DFT results

formula & symmetry & case & theory & remark & result & experimental value \\
\hline
SrLaFeSnO$_6$ & Pc, no. 7 & - & r²SCAN & - & mean-field ordering temperature 74 K; paramagnetic Curie temperature θ$_p$ -183 K & - \\
Pt$_3$CrO$_8$ & P6$_3$mc, no. 186 & - & r²SCAN & - & J$_s$ 0.17 T; spin polarisation P(E$_F$) 100 % & - \\
UOAt & P4/nmm & - & r2SCAN+rVV10 & - & hole effective mass m$_h$* in the (001) plane 2.6 m_0; hole effective mass along the c axis 40 m_0 & - \\
Cu$_2$AlSnSe$_4$ & I-42m, no. 121 & - & r²SCAN & - & ΔE$_f$ -0.49 eV per atom & - \\
BiSeI & C2/m, no. 12 & on the lattice of BiSI & rVV10 & without LO-TO splitting & highest-frequency Γ mode without LO–TO splitting 178 cm-1 & BiSeI (Pnma): highest zone-centre phonon = 181 cm⁻¹ (film, Raman) \\
cubic BAs & - & arsenic on the boron site complexed with arsenic on the boron site (AsB–AsB) & r²SCAN & at or just beyond a band edge in HSE06 & (0/-) thermodynamic transition level above the valence band edge 1.53 eV & - \\
Ca$_2$NbN$_3$ & Cmc2$_1$, no. 36 & - & r²SCAN & - & Nb 4d PDOS per atom integrated over occupied states 3.2; centroid of the occupied Nb 4d PDOS (E$_{VBM}$ = 0) -2.61 eV; N 2p PDOS per atom integrated over occupied states 4.4; centroid of the occupied N 2p PDOS (E$_{VBM}$ = 0) -1.49 eV & - \\
Y3TaO7 & C2221 & Fe on Ta's site, in the growth that favours it most & r2SCAN with HSE06 band edges & further charges may be stable & formation energy (charge -1, Fermi level at VBM) 2.70 eV; formation energy (charge -2, Fermi level at VBM) 4.78 eV; formation energy (charge -3, Fermi level at VBM) 8.76 eV & - \\
ZrS$_2$ & Fd-3m, no. 227 & at 300 K & r²SCAN & - & third-order force as a percentage of the second-order force for classical thermal displacements 18; 100 × τ$_{4ph}$⁻¹/τ$_{total}$⁻¹ for heat-carrying modes 7; percentage of lattice thermal conductivity from wave-like tunnelling 8 & - \\
La$_2$PtCu$_3$ & Fmmm, no. 69 & - & r²SCAN & - & smallest copper–copper separation d$_{min}$ 2.43 Å; Pt–Cu nearest-neighbor distance 2.56 Å; La–Cu nearest-neighbor distance 3.13 Å; La–Pt nearest-neighbor distance 3.13 Å & - \\
CuGaS$_2$ (101) [I-42d] on a ZnO (11-20) [P6$_3$mc] substrate & - & - & r2SCAN+rVV10 & - & work of interfacial separation 0.887 J/m^2; shortest film–substrate distance 1.91 Å; interface dipole 0.510 eV & - \\
Al$_2$GeS$_4$ & P-3m1, no. 164 & - & r2SCAN+D4 & - & shear elastic modulus 23 GPa; Young modulus 57 GPa & - \\